Calculated properties

trigonal ordered In0.25Ga0.5Sc0.25N in P3m1, #156, under uniaxial strain of -0.5% in the [0001] direction by DFT (PBEsol) → frequency of the lowest Γ-point optical mode (negative values denote imaginary frequencies) 76.41 cm⁻¹
tetragonal MgNaSb in P4/nmm, #129 by DFT (PBEsol) → frequency of the lowest Γ-point optical mode (negative values denote imaginary frequencies) 75.79 cm⁻¹
tetragonal CoFe2Pd in P4/mmm, #123, cell parameters taken from Fe2CoNi by DFT (PBEsol) → frequency of the lowest Γ-point optical mode (negative values denote imaginary frequencies) 192.3 cm⁻¹
rhombohedral CaGeN2 in R-3m, #166 by DFT (PBEsol) → frequency of the lowest Γ-point optical mode (negative values denote imaginary frequencies) 125.7 cm⁻¹, ⟨ε_∞⟩ 5.330, directionally averaged long-wavelength refractive index 2.309
tetragonal As2B2GaSb in I-4m2, #119 by DFT (PBEsol) → frequency of the lowest Γ-point optical mode (negative values denote imaginary frequencies) 85.47 cm⁻¹, isotropic average of the lattice thermal conductivity tensor at 300 K 56.91 W/(m·K), 300 K lattice thermal conductivity (LTC) transverse to the c axis 66.58 W/(m·K), isotropic average of the lattice thermal conductivity tensor at 300 K in the absence of isotopic disorder 60.24 W/(m·K)
InSbSeTe2, 2D sheet, both in-plane lattice constants changed by +6% by PET-MAD-S 1.6+D3(BJ) (machine-learned potential) → frequency of the lowest Γ-point optical mode (negative values denote imaginary frequencies) -45.65 cm⁻¹
rhombohedral C2GeZr in R3m, #160 by MACE-MPA-0 (machine-learned potential) → frequency of the lowest Γ-point optical mode (negative values denote imaginary frequencies) 15.96 cm⁻¹
soda niter (NNaO3) by DFT (PBEsol) → frequency of the lowest Γ-point optical mode (negative values denote imaginary frequencies) 67.99 cm⁻¹
cubic TaW7 in Im-3m, #229 by MACE-MPA-0 (machine-learned potential) → frequency of the lowest Γ-point optical mode (negative values denote imaginary frequencies) 134.5 cm⁻¹
monoclinic AgAl5 in P2/m, #10 by DFT (r2SCAN) → frequency of the lowest Γ-point optical mode (negative values denote imaginary frequencies) 81.70 cm⁻¹
ceria (CeO2), (001) in-plane biaxial strain of +1.5% by DFT (PBEsol) → frequency of the lowest Γ-point optical mode (negative values denote imaginary frequencies) 261.8 cm⁻¹
GeSiO4 in Cmmm by MACE-MPA-0 (machine-learned potential) → frequency of the lowest Γ-point optical mode (negative values denote imaginary frequencies) 192.3 cm⁻¹
Mg3Cd in Pm-3m by DFT (PBEsol) → frequency of the lowest Γ-point optical mode (negative values denote imaginary frequencies) 117.9 cm⁻¹
rhombohedral CNVW in R3m, #160 by PET-MAD-S 1.6 (machine-learned potential) → frequency of the lowest Γ-point optical mode (negative values denote imaginary frequencies) 204.2 cm⁻¹
hexagonal AgAl2Ti in P-6m2, #187 by DFT (r2SCAN) → frequency of the lowest Γ-point optical mode (negative values denote imaginary frequencies) 93.21 cm⁻¹, e-ph resistivity at 300 K (I ∥ ab) 18.20 uOhm cm, phonon resistivity ρ_ph parallel to c at T = 300 K 62.33 uOhm cm, electron MFP at 300 K 8.237 nm
rhombohedral Cl2CsI in R-3m, #166 by DFT (LDA) → frequency of the lowest Γ-point optical mode (negative values denote imaginary frequencies) 53.67 cm⁻¹, ⟨ε_∞⟩ 3.903, directionally averaged long-wavelength refractive index 1.976, linear birefringence (e-ray index minus o-ray index) 0.510; vs measured: refractive index = 1.637 (at 589 nm, in the basal plane)
cubic AgMo3 in Pm-3n, #223 by PET-OMat-S (machine-learned potential) → frequency of the lowest Γ-point optical mode (negative values denote imaginary frequencies) 76.77 cm⁻¹
cubic BaF2 in Fm-3m by DFT (PBEsol) → frequency of the lowest Γ-point optical mode (negative values denote imaginary frequencies) 183.7 cm⁻¹, isotropic average of the lattice thermal conductivity tensor at 300 K 6.730 W/(m·K), isotropic average of the lattice thermal conductivity tensor at 300 K in the absence of isotopic disorder 6.746 W/(m·K); vs measured: thermal conductivity = 0.109 W/(cm K) (single crystal, 305 K)
rhombohedral perovskite AlLaO3, 2 GPa by DFT (PBEsol) → frequency of the lowest Γ-point optical mode (negative values denote imaginary frequencies) 28.06 cm⁻¹, isotropic average of the lattice thermal conductivity tensor at 300 K 8.221 W/(m·K), 300 K lattice thermal conductivity (LTC) transverse to the c axis 7.526 W/(m·K), lattice thermal conductivity parallel to c (300 K) 9.611 W/(m·K), isotropic average of the lattice thermal conductivity tensor at 300 K in the absence of isotopic disorder 8.229 W/(m·K); vs measured: AlLaO3 (R-3c) at ambient pressure: thermal conductivity = 0.32 W/(cm K) (single crystal, substrate at superconducting YBCO bolometer operating temperature), thermal conductivity = 9 W/(m K) (295 K)
rhombohedral GeMgN2 in R-3m, #166 by SevenNet-0 (machine-learned potential) → frequency of the lowest Γ-point optical mode (negative values denote imaginary frequencies) 160.0 cm⁻¹
cubic CPbY3 in Pm-3m, #221 by rev-vdW-DF2 → frequency of the lowest Γ-point optical mode (negative values denote imaginary frequencies) 88.44 cm⁻¹
hexagonal close-packed Ag, (0001) in-plane biaxial strain of +0.5% by DFT (r2SCAN) → frequency of the lowest Γ-point optical mode (negative values denote imaginary frequencies) 69.45 cm⁻¹
TiRhAl2 in P4/mmm by DFT (PBEsol) → frequency of the lowest Γ-point optical mode (negative values denote imaginary frequencies) 145.5 cm⁻¹, e-ph resistivity at 300 K (I ∥ ab) 21.00 uOhm cm, phonon resistivity ρ_ph parallel to c at T = 300 K 34.67 uOhm cm, λ 0.494, electron MFP at 300 K 5.369 nm
cubic FLi in Fm-3m, #225, under uniaxial strain of +1% in the [001] direction by DFT (PBEsol) → frequency of the lowest Γ-point optical mode (negative values denote imaginary frequencies) 273.1 cm⁻¹
LiLa2TaO6 in P21/c by DFT (PBEsol) → frequency of the lowest Γ-point optical mode (negative values denote imaginary frequencies) 63.72 cm⁻¹, ⟨ε_∞⟩ 4.818
antifluorite Na2O by DFT (PBEsol) (remark: doubtful) → frequency of the lowest Γ-point optical mode (negative values denote imaginary frequencies) 239.2 cm⁻¹, isotropic average of the lattice thermal conductivity tensor at 300 K 8.449 W/(m·K), isotropic average of the lattice thermal conductivity tensor at 300 K in the absence of isotopic disorder 8.450 W/(m·K)
tetragonal CoRuSi2 in P4/mmm, #123 by DFT (LDA) → frequency of the lowest Γ-point optical mode (negative values denote imaginary frequencies) 132.4 cm⁻¹
PbSb2O6-type CaO6Sb2 by DFT (PBEsol) → frequency of the lowest Γ-point optical mode (negative values denote imaginary frequencies) 136.6 cm⁻¹, isotropic average of the lattice thermal conductivity tensor at 300 K 10.84 W/(m·K), 300 K lattice thermal conductivity (LTC) transverse to the c axis 13.77 W/(m·K), lattice thermal conductivity parallel to c (300 K) 4.978 W/(m·K), isotropic average of the lattice thermal conductivity tensor at 300 K in the absence of isotopic disorder 10.95 W/(m·K)
baddeleyite-type O2Ti by DFT (PBEsol) → frequency of the lowest Γ-point optical mode (negative values denote imaginary frequencies) 136.3 cm⁻¹, ⟨ε_∞⟩ 7.722, directionally averaged long-wavelength refractive index 2.779; vs measured: O2Ti (phase not stated): refractive index = 2.9 (at 488 nm, 298 K); O2Ti (rutile, P42/mnm): electronic permittivity = 7.3 (square of refractive index)
AgSb in P-6m2 by DFT (r2SCAN) → frequency of the lowest Γ-point optical mode (negative values denote imaginary frequencies) 43.59 cm⁻¹
HT-CoLiO2, (0001) in-plane biaxial strain of -1.5% by PET-OMAD-S (machine-learned potential) → frequency of the lowest Γ-point optical mode (negative values denote imaginary frequencies) 260.0 cm⁻¹, isotropic average of the lattice thermal conductivity tensor at 300 K 33.78 W/(m·K), 300 K lattice thermal conductivity (LTC) transverse to the c axis 46.35 W/(m·K), lattice thermal conductivity parallel to c (300 K) 8.644 W/(m·K), isotropic average of the lattice thermal conductivity tensor at 300 K in the absence of isotopic disorder 34.64 W/(m·K); vs measured: unstrained CoLiO2 (R-3m): thermal conductivity = 4 W/(m K) (polycrystal, 280 K, steady-state)
δ-HfN, (001) in-plane biaxial strain of +3% by DFT (r2SCAN) → frequency of the lowest Γ-point optical mode (negative values denote imaginary frequencies) 408.9 cm⁻¹